Simulation summary

Compound, Symmetry, System, observed, Functional, Remark, Result
ordered BeSnP1.5Sb0.5, C2, -, -, PBEsol, without LO-TO splitting, highest-frequency Γ mode without LO–TO splitting 578 cm^-1
TaRu2Al5, I4/mmm, at 6 GPa, -, HISS+SOC, -, calculated bandgap energy 0.0 eV
LaMoN3, Ama2, -, -, PBEsol, -, lowest ω_opt(Γ) (< 0 if imaginary) 69.58 cm^-1
Sn2BiSb, R-3m, -, -, r²SCAN+rVV10, -, number of 6p electrons per bismuth atom in filled states 3.2; Bi 6p-band center vs. E_F (occupied states) -2.71 eV; number of 5s electrons per antimony atom in filled states 1.7; Sb 5s-band center vs. E_F (occupied states) -9.21 eV; number of 5p electrons per antimony atom in filled states 3.3; Sb 5p-band center vs. E_F (occupied states) -3.02 eV
Ti2IrPd, P4/mmm, -, -, r2SCAN, -, N(E_F) 0.70 per eV per atom
Cr4Al13Ge4, F-43m, -, -, r2SCAN, -, bulk modulus K 105 GPa
MnCo2Ga4, R-3m, -, -, r2SCAN, -, largest local moment 3.29 μB; J_s 0.00 T; abs(P(E_F)) 0.00 %; energy of the lowest non-ferromagnetic order relative to the ferromagnetic state -21 meV per magnetic atom
MgLu2O4, Imma, -, -, PET-OMAD-S (machine-learned potential), -, G_VRH 23.69 GPa; Hill-averaged Young's modulus 65.58 GPa; Hill-averaged Poisson ratio 0.384; v_L (polycrystal) 3.969 km/s; transverse elastic wave velocity in the polycrystal 1.723 km/s; Debye temperature from elastic wave velocities 246.2 K
SrZrSe3, Pnma, +1% uniaxial strain along [001], -, r2SCAN, -, longest Sr–neighbour distance in the first coordination sphere 3.508 Å; mean ε_trans -0.342 %
C8H8Br4, P21/c, +0.75% biaxial strain in the (001) plane, "C8H8Br4 (P21/c): a = 6.603 Å (173 K, X-ray diffraction, on the paper's own axes)", HSE06+D3, -, lattice parameter a 6.708 Å; b-axis lattice constant 12.69 Å; lattice constant c 8.485 Å; volumetric mass density 2.518 g/cm³; mean NN distance 1.298 Å; d_min(H–first shell) 1.088 Å
FeAuAl2, P4/mmm, -, -, r2SCAN, -, real dielectric function ε_1(633 nm) -1.6; imaginary part of the dielectric constant at a wavelength of 633 nm 20
Ca2Au15Bi2, R-3m, -, -, r2SCAN, -, "unscreened Drude plasma energy 4.05 eV; minimum principal-axis bare plasma energy ħω_p,min 3.45 eV; quasi-static Q_LSPR (−ε_1/ε_2) at 633 nm 0.76; solar absorptance of an opaque sample 32 %; visible light transmittance of a 10 nm film 30 %; hyperbolic window width 0.00 eV"
gadolinium orthogallate, C2/m, -, -, PBEsol+SOC, -, maximum local spin moment 6.733 μB; magnitude of the largest atomic orbital magnetic moment 0.016 μB
palladium monoselenide, P42/mbc, on the r2SCAN structure, PdSe (P42/m): band gap = 0.2 eV (thermal gap), LC-ωPBE, -, calculated bandgap energy 5.2 eV
Sc4CSb2, I4/mmm, -, -, r2SCAN, -, site-projected magnetic moment of C -0.05 μB
CaIr4As12, Im-3, -, -, r2SCAN, -, "unscreened Drude plasma energy 1.80 eV; first (lowest) plasmon energy 19.74 eV; solar absorptance of an opaque sample 58 %; visible light transmittance of a 10 nm film 24 %; mean ε2 over 800–2500 nm (interband only, no Drude term) 10"
MgLaNi2Si2, P-3m1, -, -, PBEsol, -, lowest ω_opt(Γ) (< 0 if imaginary) 81.26 cm^-1; phonon-induced electrical resistivity parallel to the basal plane at room temperature 33.10 uOhm cm; phonon contribution to the c-axis resistivity at room temperature 70.73 uOhm cm; electron-phonon mass enhancement parameter λ 0.782; electron mean free path (EMFP) at room temperature 3.634 nm
Ag2InAlTe4, I-4, temperature: 300, -, r2SCAN, -, "phonon thermal conductivity κ_ph in the direction where it is highest, from the Boltzmann equation with r2SCAN at room temperature 1.62 W m⁻¹ K⁻¹; isotopically pure average lattice thermal conductivity at room temperature (r2SCAN, BTE) 1.61 W m⁻¹ K⁻¹; four-phonon contribution to the total scattering rate of heat-carrying phonons at room temperature (BTE, r2SCAN) 25.1 %; mean free path above which phonons carry half of the heat at room temperature (Boltzmann transport, r²SCAN) 106.8 nm; BTE-calculated LTC along the a axis at room temperature using r2SCAN 1.62 W m⁻¹ K⁻¹; lattice thermal conductivity along the b axis at room temperature (BTE, r2SCAN) 1.62 W m⁻¹ K⁻¹"
sodium zinc orthosilicate, Pc, holes in the valence band, -, r²SCAN with spin–orbit coupling, "The holes are so heavy that they may hop rather than move in bands, which the calculation assumes", Seebeck coefficient at 600 K and a carrier concentration of 1e+18 cm⁻³ 823 μV/K; Seebeck coefficient at 600 K and a carrier concentration of 1e+19 cm⁻³ 625 μV/K; Seebeck coefficient at 600 K and a carrier concentration of 1e+20 cm⁻³ 427 μV/K; Seebeck coefficient at 600 K and a carrier concentration of 1e+21 cm⁻³ 231 μV/K
FeAu8, I4/mmm, -, -, PBEsol, -, lattice parameter a 8.688 Å; lattice constant c 3.945 Å; volumetric mass density 18.19 g/cm³; mean NN distance 2.811 Å
Ga8N5P3, P3m1, -, -, r2SCAN, -, lowest ω_opt(Γ) (< 0 if imaginary) 48.59 cm^-1
Ag6SeSF2, P1, -, -, r2SCAN, -, shear modulus G 7.5 GPa; modulus of elasticity 21.4 GPa; transverse contraction ratio 0.42; volumetric mass density 7.07 g/cm³; bulk modulus 43.4 GPa; universal anisotropy index A^U 3.6
hexagonal BN(0001) with a ScAlO3(110) overlayer, -, -, -, r²SCAN+rVV10 with HSE06 band edges, -, E_v(film) - E_v(substrate) -0.25 eV; E_c(film) - E_c(substrate) 0.77 eV
Cu2Co2Pd12S7, P-43m, "double counting: fixed, bands: pbesol, kelvin: 600", -, PBEsol+DMFT at 600 K with a fixed double counting, -, relative DMFT spectral weight of the magnetic ions at the poorer gap edge (taken as 0 for no gap or a gap set by a wide band) 0.00 %